Q: What does r2SCAN+rVV10 give for VO(AsO₄) (space group P2₁/c, no. 14)?
A: The vibrational entropy (50 K) is 7.0 J/(mol K), the vibrational entropy (100 K) is 28.7 J/(mol K), the vibrational entropy (200 K) is 77.0 J/(mol K), the vibrational entropy (298 K) is 119.7 J/(mol K), the vibrational entropy (600 K) is 217.7 J/(mol K) and the vibrational entropy (1000 K) is 300.3 J/(mol K).

Task: estimate the r2SCAN+U+rVV10 result for K₄MnBr₆ (space group R3̄c, no. 167).
Answer: vibrational entropy (50 K) 91 J/(mol K), vibrational entropy (100 K) 224 J/(mol K), vibrational entropy (200 K) 396 J/(mol K), vibrational entropy (298 K) 502 J/(mol K), vibrational entropy (600 K) 692 J/(mol K) and vibrational entropy (1000 K) 832 J/(mol K)

Task: estimate the r2SCAN result for Nd₃Si₂S₈I (space group C2/c, no. 15).
Answer: vibrational entropy (50 K) 53 J/(mol K), vibrational entropy (100 K) 150 J/(mol K), vibrational entropy (200 K) 309 J/(mol K), vibrational entropy (298 K) 427 J/(mol K), vibrational entropy (600 K) 654 J/(mol K) and vibrational entropy (1000 K) 829 J/(mol K)

Task: estimate the r2SCAN result for LaRh₃B₂ (space group P6/mmm, no. 191).
Answer: vibrational entropy (50 K) 18.0 J/(mol K), vibrational entropy (100 K) 57.6 J/(mol K), vibrational entropy (200 K) 124.8 J/(mol K), vibrational entropy (298 K) 174.0 J/(mol K), vibrational entropy (600 K) 271.2 J/(mol K) and vibrational entropy (1000 K) 345.6 J/(mol K)

Q: What does r2SCAN+U give for CuCr(PO₄)₂ (space group P2₁/m, no. 11)?
A: The vibrational entropy (50 K) is 6 J/(mol K), the vibrational entropy (100 K) is 32 J/(mol K), the vibrational entropy (200 K) is 106 J/(mol K), the vibrational entropy (298 K) is 174 J/(mol K), the vibrational entropy (600 K) is 336 J/(mol K) and the vibrational entropy (1000 K) is 475 J/(mol K).

Q: What does r2SCAN give for Na₅UO₆ (space group C2/m, no. 12)?
A: The vibrational entropy (50 K) is 19 J/(mol K), the vibrational entropy (100 K) is 71 J/(mol K), the vibrational entropy (200 K) is 188 J/(mol K), the vibrational entropy (298 K) is 283 J/(mol K), the vibrational entropy (600 K) is 475 J/(mol K) and the vibrational entropy (1000 K) is 624 J/(mol K).

Q: What does r2SCAN give for LiGe₂N₃ (space group Cmc2₁, no. 36)?
A: The vibrational entropy (50 K) is 2.4 J/(mol K), the vibrational entropy (100 K) is 14.4 J/(mol K), the vibrational entropy (200 K) is 49.8 J/(mol K), the vibrational entropy (298 K) is 84.0 J/(mol K), the vibrational entropy (600 K) is 167.4 J/(mol K) and the vibrational entropy (1000 K) is 238.2 J/(mol K).

Task: estimate the r2SCAN result for ScSnNbO6 (space group P42nm).
Answer: vibrational entropy (50 K) 7.2 J/(mol K), vibrational entropy (100 K) 32.4 J/(mol K), vibrational entropy (200 K) 98.1 J/(mol K), vibrational entropy (298 K) 158.4 J/(mol K), vibrational entropy (600 K) 292.5 J/(mol K) and vibrational entropy (1000 K) 401.4 J/(mol K)

Q: What does r2SCAN give for alpha-CaAlF₅?
A: The vibrational entropy (50 K) is 10.5 J/(mol K), the vibrational entropy (100 K) is 37.1 J/(mol K), the vibrational entropy (200 K) is 97.3 J/(mol K), the vibrational entropy (298 K) is 147.7 J/(mol K), the vibrational entropy (600 K) is 255.5 J/(mol K) and the vibrational entropy (1000 K) is 340.9 J/(mol K).

Task: estimate the r2SCAN+U result for CuFe₂(AsO₄)₂(OH)₂ (space group P1̄, no. 2).
Answer: vibrational entropy (50 K) 17 J/(mol K), vibrational entropy (100 K) 68 J/(mol K), vibrational entropy (200 K) 184 J/(mol K), vibrational entropy (298 K) 286 J/(mol K), vibrational entropy (600 K) 517 J/(mol K) and vibrational entropy (1000 K) 712 J/(mol K)

Q: What does r2SCAN give for La2EuS4 (space group I-42d)?
A: The vibrational entropy (50 K) is 25.9 J/(mol K), the vibrational entropy (100 K) is 82.6 J/(mol K), the vibrational entropy (200 K) is 175.7 J/(mol K), the vibrational entropy (298 K) is 239.4 J/(mol K), the vibrational entropy (600 K) is 357.7 J/(mol K) and the vibrational entropy (1000 K) is 445.9 J/(mol K).

Task: estimate the r2SCAN+rVV10 result for AlPS₄ (space group I222, no. 23).
Answer: vibrational entropy (50 K) 22.8 J/(mol K), vibrational entropy (100 K) 55.8 J/(mol K), vibrational entropy (200 K) 113.4 J/(mol K), vibrational entropy (298 K) 158.4 J/(mol K), vibrational entropy (600 K) 252.0 J/(mol K) and vibrational entropy (1000 K) 325.8 J/(mol K)

Task: estimate the r2SCAN+U result for CaTaWO₆ (space group P4₂nm, no. 102).
Answer: vibrational entropy (50 K) 10.8 J/(mol K), vibrational entropy (100 K) 42.3 J/(mol K), vibrational entropy (200 K) 112.5 J/(mol K), vibrational entropy (298 K) 173.7 J/(mol K), vibrational entropy (600 K) 307.8 J/(mol K) and vibrational entropy (1000 K) 416.7 J/(mol K)

Task: estimate the r2SCAN result for antifluorite Na₂S.
Answer: vibrational entropy (50 K) 6.3 J/(mol K), vibrational entropy (100 K) 27.3 J/(mol K), vibrational entropy (200 K) 66.6 J/(mol K), vibrational entropy (298 K) 93.6 J/(mol K), vibrational entropy (600 K) 144.3 J/(mol K) and vibrational entropy (1000 K) 182.1 J/(mol K)
As measured, it has a standard entropy of 23.4 cal/(mol K) (298 K).

Q: What does r2SCAN give for BaB5O7F3 (space group Cmc21)?
A: The vibrational entropy (50 K) is 24 J/(mol K), the vibrational entropy (100 K) is 69 J/(mol K), the vibrational entropy (200 K) is 154 J/(mol K), the vibrational entropy (298 K) is 230 J/(mol K), the vibrational entropy (600 K) is 422 J/(mol K) and the vibrational entropy (1000 K) is 600 J/(mol K).

Q: What does r2SCAN give for SrAu₂O₄ (space group I4₁/a, no. 88)?
A: The vibrational entropy (50 K) is 15.4 J/(mol K), the vibrational entropy (100 K) is 49.0 J/(mol K), the vibrational entropy (200 K) is 110.6 J/(mol K), the vibrational entropy (298 K) is 161.0 J/(mol K), the vibrational entropy (600 K) is 267.4 J/(mol K) and the vibrational entropy (1000 K) is 352.8 J/(mol K).

Task: estimate the r2SCAN result for GdRuO₄ (space group P1̄, no. 2).
Answer: vibrational entropy (50 K) 8.4 J/(mol K), vibrational entropy (100 K) 30.0 J/(mol K), vibrational entropy (200 K) 78.6 J/(mol K), vibrational entropy (298 K) 120.6 J/(mol K), vibrational entropy (600 K) 211.2 J/(mol K) and vibrational entropy (1000 K) 284.4 J/(mol K)

Task: estimate the r2SCAN result for FeB-type YPt (space group Pnma).
Answer: vibrational entropy (50 K) 13.2 J/(mol K), vibrational entropy (100 K) 35.6 J/(mol K), vibrational entropy (200 K) 66.2 J/(mol K), vibrational entropy (298 K) 85.2 J/(mol K), vibrational entropy (600 K) 119.6 J/(mol K) and vibrational entropy (1000 K) 145.0 J/(mol K)

Task: estimate the r2SCAN+rVV10 result for Ca₂Ga₂Se₂S₃ (space group P3̄m1, no. 164).
Answer: vibrational entropy (50 K) 26.1 J/(mol K), vibrational entropy (100 K) 88.2 J/(mol K), vibrational entropy (200 K) 199.8 J/(mol K), vibrational entropy (298 K) 279.0 J/(mol K), vibrational entropy (600 K) 428.4 J/(mol K) and vibrational entropy (1000 K) 541.8 J/(mol K)

Task: estimate the r2SCAN+U result for V₃O₂F₅ (space group Immm, no. 71).
Answer: vibrational entropy (50 K) 13 J/(mol K), vibrational entropy (100 K) 45 J/(mol K), vibrational entropy (200 K) 123 J/(mol K), vibrational entropy (298 K) 193 J/(mol K), vibrational entropy (600 K) 345 J/(mol K) and vibrational entropy (1000 K) 467 J/(mol K)

Q: What does r2SCAN give for ordered Sr₀.₂Ca₀.₈S (space group C2/m, no. 12)?
A: The vibrational entropy (50 K) is 3.2 J/(mol K), the vibrational entropy (100 K) is 15.6 J/(mol K), the vibrational entropy (200 K) is 40.6 J/(mol K), the vibrational entropy (298 K) is 58.4 J/(mol K), the vibrational entropy (600 K) is 91.8 J/(mol K) and the vibrational entropy (1000 K) is 117.0 J/(mol K).

Q: What does r2SCAN give for AuF₃ (space group R3̄c, no. 167)?
A: The vibrational entropy (50 K) is 15.2 J/(mol K), the vibrational entropy (100 K) is 44.0 J/(mol K), the vibrational entropy (200 K) is 91.6 J/(mol K), the vibrational entropy (298 K) is 125.6 J/(mol K), the vibrational entropy (600 K) is 191.2 J/(mol K) and the vibrational entropy (1000 K) is 241.2 J/(mol K).
Measurements on AuF3 (P6122) find a standard entropy of 114.3 J/(mol K) (298 K).

Q: What does r2SCAN give for LiH3As2O7 (space group C2/m)?
A: The vibrational entropy (50 K) is 13 J/(mol K), the vibrational entropy (100 K) is 43 J/(mol K), the vibrational entropy (200 K) is 113 J/(mol K), the vibrational entropy (298 K) is 179 J/(mol K), the vibrational entropy (600 K) is 339 J/(mol K) and the vibrational entropy (1000 K) is 480 J/(mol K).

Q: What does r2SCAN give for Ru₄Si₃ (space group Pnma, no. 62)?
A: The vibrational entropy (50 K) is 9.8 J/(mol K), the vibrational entropy (100 K) is 44.1 J/(mol K), the vibrational entropy (200 K) is 119.7 J/(mol K), the vibrational entropy (298 K) is 177.8 J/(mol K), the vibrational entropy (600 K) is 291.9 J/(mol K) and the vibrational entropy (1000 K) is 379.4 J/(mol K).

Q: What does r2SCAN+U give for tetragonal Sr₂NiMoO₆?
A: The vibrational entropy (50 K) is 17 J/(mol K), the vibrational entropy (100 K) is 61 J/(mol K), the vibrational entropy (200 K) is 151 J/(mol K), the vibrational entropy (298 K) is 224 J/(mol K), the vibrational entropy (600 K) is 377 J/(mol K) and the vibrational entropy (1000 K) is 499 J/(mol K).
When it is measured, the standard entropy is 231.3 J/(mol K) (298.15 K, relaxation and adiabatic calorimetry).

Q: What does r2SCAN give for CaAl₂C₂ (space group P3̄m1, no. 164)?
A: The vibrational entropy (50 K) is 1.5 J/(mol K), the vibrational entropy (100 K) is 10.5 J/(mol K), the vibrational entropy (200 K) is 41.5 J/(mol K), the vibrational entropy (298 K) is 72.5 J/(mol K), the vibrational entropy (600 K) is 145.0 J/(mol K) and the vibrational entropy (1000 K) is 205.0 J/(mol K).

Task: estimate the r2SCAN result for Ti₂Ni₂Sn (space group P4₂/mnm, no. 136).
Answer: vibrational entropy (50 K) 9.0 J/(mol K), vibrational entropy (100 K) 42.0 J/(mol K), vibrational entropy (200 K) 106.0 J/(mol K), vibrational entropy (298 K) 150.5 J/(mol K), vibrational entropy (600 K) 234.5 J/(mol K) and vibrational entropy (1000 K) 298.0 J/(mol K)

Task: estimate the r2SCAN result for Cu3TaTeSe3 (space group R3m).
Answer: vibrational entropy (50 K) 41.6 J/(mol K), vibrational entropy (100 K) 115.2 J/(mol K), vibrational entropy (200 K) 227.2 J/(mol K), vibrational entropy (298 K) 300.8 J/(mol K), vibrational entropy (600 K) 436.8 J/(mol K) and vibrational entropy (1000 K) 538.4 J/(mol K)

Task: estimate the r2SCAN+rVV10 result for AgInSeS (space group I2₁2₁2₁, no. 24).
Answer: vibrational entropy (50 K) 36.0 J/(mol K), vibrational entropy (100 K) 74.0 J/(mol K), vibrational entropy (200 K) 128.8 J/(mol K), vibrational entropy (298 K) 165.2 J/(mol K), vibrational entropy (600 K) 232.8 J/(mol K) and vibrational entropy (1000 K) 283.6 J/(mol K)

Q: What does r2SCAN+U give for AuCrF₆ (space group R3̄, no. 148)?
A: The vibrational entropy (50 K) is 15.2 J/(mol K), the vibrational entropy (100 K) is 52.8 J/(mol K), the vibrational entropy (200 K) is 128.8 J/(mol K), the vibrational entropy (298 K) is 189.6 J/(mol K), the vibrational entropy (600 K) is 316.0 J/(mol K) and the vibrational entropy (1000 K) is 415.2 J/(mol K).

Q: What does r2SCAN give for PdSeO3 (space group Pnma)?
A: The vibrational entropy (50 K) is 10.0 J/(mol K), the vibrational entropy (100 K) is 31.5 J/(mol K), the vibrational entropy (200 K) is 73.5 J/(mol K), the vibrational entropy (298 K) is 108.0 J/(mol K), the vibrational entropy (600 K) is 182.5 J/(mol K) and the vibrational entropy (1000 K) is 243.0 J/(mol K).

Q: What does r2SCAN give for Cu₂FeInS₄ (space group I4̄2m, no. 121)?
A: The vibrational entropy (50 K) is 31.2 J/(mol K), the vibrational entropy (100 K) is 86.4 J/(mol K), the vibrational entropy (200 K) is 181.6 J/(mol K), the vibrational entropy (298 K) is 251.2 J/(mol K), the vibrational entropy (600 K) is 383.2 J/(mol K) and the vibrational entropy (1000 K) is 484.0 J/(mol K).